HSE06 predicts that wurtzite ZnS has a calculated smallest direct band-gap energy Eg,dir of 3.50 eV. Experimentally, it has a band gap of 3.91 eV (2H, 2 K, gap at Gamma). HSE06 gives AgScCr2O8·2H2O (P-1) a calculated smallest direct band-gap energy Eg,dir of 2.79 eV. r²SCAN predicts that Li3RbGeO4 (P-1) has a ρ of 3.83 g/cm³, an energy above the convex hull of competing phases of 50 meV/atom and an energy of cohesion of 4.32 eV per atom. G0W0 with spin-orbit coupling predicts that PbLi2GeO4 (I-42m) has a calculated electronic band gap of 4.0 eV. rev-vdW-DF2 predicts that a sheet of V2NiO6 (C2/m) (2-layer) has a cleavage energy Ecl of 0.3 J m⁻². r²SCAN gives Co2ThB2 (I4/mmm) a ρ of 9.80 g/cm³, an energy of cohesion of 6.03 eV per atom and an electronic density of states at the Fermi level N(EF) of 0.333 per eV per atom. PET-OMat-S (machine-learned potential) gives AlCuRu (I4mm) a lowest zone-centre optic mode frequency (negative when imaginary) of 180.3 cm-1. r2SCAN+D4 predicts that NH3Br (R3m) has a heat of formation of -0.3 eV per atom. When N2H5Br(HBr) (solid) is measured, the formation enthalpy is -64.8 kcal/mol (298 K). r2SCAN+rVV10 predicts that PbHgSb2Te4 (R-3m) has a magnetic moment of 0.0 μB/atom. r2SCAN, averaged at 300 K predicts that OsSbSe (P2_1/c) has a ⟨mh*⟩ of 1.00 m_0. r2SCAN+U gives Mg3FeO4 (R-3m) a ρ of 4.20 g/cm³ and an energy above the convex hull of competing phases of 11 meV/atom. PBEsol predicts that B substituting for Si (site 6 of 9) in GeSi9 (Cm) (5.56% B) has a calculated largest gap near EF of 0.276 eV and a calculated E_LUMO − E_HOMO of 0.000 eV. LDA gives CdAg (P4/mmm) a volume of 17 A^3/atom. Measurements on CdAg (Pm-3m) find a volume of 18.46 Å³/atom (diffraction). HSE06@PBE predicts that tetragonal WO3 (P4/ncc) has a calculated minimum vertical band gap of 2.386 eV. When WO3 (P21/c) is measured, the smallest direct gap is 3.5 eV (direct optical gap, photoelectrochemical). PET-OMAD-S+D3(BJ) (machine-learned potential) gives CdTe a mean κ_lat (T = 300 K) of 6.001 W m-1 K-1 and a lattice thermal conductivity (κxx + κyy + κzz)/3 at 300 K with one isotope per element of 6.150 W m-1 K-1. When it is measured, the thermal conductivity is 6.3 W/(m K). PBEsol gives PbMg3S4 (Pm-3m) a density of states N(E) averaged over approximately EF ± 0.4 eV of 0.032 states/eV per atom, a polycrystalline shear modulus in the Voigt-Reuss-Hill approximation of 43.02 GPa, a VRH-averaged elastic modulus E of 107.2 GPa, a maximum zone-centre phonon frequency ω_max of the modelled cell of 259.3 cm-1, a formation energy referenced to the Fm-3m phases of PbS and MgS of 147.0 meV/atom and a Poisson's ratio νH in the Hill approximation of 0.245.